WCo5 (space group P-62m)
functional: r2SCAN
magnetisation: 1.10 T
spin polarisation at Fermi level: -40 %

AgGa3Cr8Se16 (space group P-4m2)
functional: r2SCAN
magnetisation: 0.49 T
spin polarisation at Fermi level: 76 %

Sc-Ti-Ga compound ScTi3Ga4 (space group Pmma)
functional: r2SCAN
magnetisation: 0.20 T
spin polarisation at Fermi level: 23 %

KNiU2S4 (potassium nickel uranium sulfide) (space group Cmcm)
functional: r2SCAN
magnetisation: 0.32 T
spin polarisation at Fermi level: 99 %

Bi6MnTe10 (space group R-3m)
functional: r2SCAN+rVV10
magnetisation: 0.10 T

Ce5AsS4 (space group I4/mmm)
functional: r2SCAN
magnetisation: 0.17 T
spin polarisation at Fermi level: 22 %

Ca3WN3 (calcium tungsten nitride) (space group Cmcm)
functional: r2SCAN
magnetisation: 0.050 T
spin polarisation at Fermi level: 23 %

Ni2PtZn (space group P4/mmm)
functional: r2SCAN
magnetisation: 0.33 T
spin polarisation at Fermi level: -60 %

Tl2CuCrS4 (thallium copper chromium sulfide) (space group Fddd)
functional: r2SCAN
magnetisation: 0.060 T
spin polarisation at Fermi level: 100 %

Mn-V-Ga compound Mn2VGa (space group P4/mmm)
functional: r2SCAN
magnetisation: 0.84 T
spin polarisation at Fermi level: 66 %
lab value: Mn2VGa (Fm-3m): saturation moment per atom = 0.47 μB (polycrystal, 5 K, magnetometry)

Y-Mg-Ag compound Y3Mg4Ag (space group P4/mmm)
functional: r2SCAN
magnetisation: 0.047 T
spin polarisation at Fermi level: 7 %

RbMgPuCl6 (rubidium magnesium plutonium chloride) (space group P-31c)
functional: r2SCAN+U
magnetisation: 0.20 T

MnTi3O8 (manganese titanium oxide) (space group P63mc)
functional: r2SCAN+U
magnetisation: 0.27 T

Nb-V-Mo compound Nb2V5Mo5 (space group C2/m)
functional: r2SCAN
magnetisation: 0.068 T
spin polarisation at Fermi level: -15 %

Co-Ga compound Co3Ga (space group Pmmn)
functional: r2SCAN
magnetisation: 1.25 T
spin polarisation at Fermi level: -56 %

Pb2PaCl8 (lead protactinium chloride) (space group C2/m)
functional: r2SCAN+rVV10
magnetisation: 0.034 T